First-principles data

the hafnium titanium tungsten nitride HfTiW4N2 [P4mm] (superlattice period 1 + 1) was studied in rev-vdW-DF2 (remark: doubtful: it includes the strain energy of another functional's geometry), where its enthalpy of formation equals -0.9 eV atom⁻¹. Within r²SCAN, ZrV5Sn2 intermetallic [P-4m2] is found to have an enthalpy of formation of -0.1 eV atom⁻¹. Within r²SCAN, MoNi2Ir [Pnma] is found to have an enthalpy of formation of -0.2 eV atom⁻¹. Within r2SCAN0, dolerophanite (copper(II) oxysulfate) is found to have an enthalpy of formation of -1.3 eV atom⁻¹. When it is measured, the formation enthalpy is -917 kJ/mol (powder, 298.15 K, HCl solution calorimetry). the niobium indium carbide Nb3InC [Cmcm] was studied in PET-OMat-S (machine-learned potential), where its enthalpy of formation equals -0.3 eV atom⁻¹. Within r2SCAN+rVV10, GaAs [P42/mnm] is found to have an enthalpy of formation of -0.3 eV atom⁻¹. Experiment gives GaAs (F-43m) a formation enthalpy of -71 kJ/mol (298 K). TlAlP4O12 [C2/m] was studied in r²SCAN, where its enthalpy of formation equals -2.4 eV atom⁻¹. Within PET-OMat-S (machine-learned potential), Ti2RuCu intermetallic [Fm-3m] is found to have an enthalpy of formation of -0.4 eV atom⁻¹. Mg3RhAu2 intermetallic [P4/mmm] was studied in r²SCAN, where its enthalpy of formation equals -0.6 eV atom⁻¹. Within PET-OMat-S (machine-learned potential), Hf3ZrCN3 [Pm-3m] is found to have an enthalpy of formation of -1.6 eV atom⁻¹. the copper titanium telluride Cu2TiTe3 [C2/m] was studied in r2SCAN+rVV10, where its enthalpy of formation equals -0.5 eV atom⁻¹. Within r²SCAN, the strontium chromium tin arsenide SrCrSnAs2 [Cmcm] is found to have an enthalpy of formation of -0.6 eV atom⁻¹. the tungsten chromium boride W3CrB4 [Amm2] was studied in r²SCAN, where its enthalpy of formation equals -0.4 eV atom⁻¹. Within PET-OMAD-S (machine-learned potential), Cu4Cd3PbBi4 intermetallic [P-43m] is found to have an enthalpy of formation of 0.1 eV atom⁻¹. Within HSE06, Cr3Bi2 intermetallic [R-3m] is found to have an enthalpy of formation of 1.1 eV atom⁻¹. Cd5BeS3Se3 [P3m1] was studied in r²SCAN, where its enthalpy of formation equals -0.7 eV atom⁻¹.